γ-PdCl2 [P21/c] by r2SCAN+rVV10 → volume per atom 21.7 Å³/atom [expt.: PdCl2 (Pnnm): volume 23.33 Å³/atom (diffraction)]
monoclinic MgScZn11 [No. 12] by r2SCAN → electronic DOS at the Fermi energy 0.20 per eV per atom
orthorhombic ordered Cs1.5Rb0.5CdSnTe4 [No. 16] by PET-MAD-S 1.6+D3(BJ) (machine-learned potential) → shear sound speed (polycrystalline) 1.457 km s⁻¹, Θ_D (elastic) 143.2 K
tetragonal AgGa5S4Se4 [No. 111], mobile electrons by HSE06 + spin-orbit coupling → S at carrier concentration 1e+18 cm⁻³ and T = 300 K -296 μV K⁻¹, S at carrier concentration 1e+19 cm⁻³ and T = 300 K -123 μV K⁻¹, S at carrier concentration 1e+20 cm⁻³ and T = 300 K -45 μV K⁻¹
trigonal BaInO6Os [No. 149] by r2SCAN → volume per atom 15.9 Å³/atom
orthorhombic LiO2Sb [No. 60] by r2SCAN+rVV10 → ρ_calc 4.48 g/cm³, decomposition energy (negative if stable) 9 meV per atom, cohesive energy E_c 4.28 eV atom⁻¹
rhombohedral NbO [No. 166] by rev-vdW-DF2 → lowest zone-centre optic mode frequency (negative when imaginary) 250.3 cm⁻¹
Ba2Zn3AlGe4 [P-4m2] by r2SCAN → n(Ge 4s) per atom summed over filled states 1.6, barycentre of the filled part of the Ge 4s band referenced to the Fermi energy -8.46 eV, n(Ge 4p) per atom summed over filled states 3.6, barycentre of the filled part of the Ge 4p band referenced to the Fermi energy -2.77 eV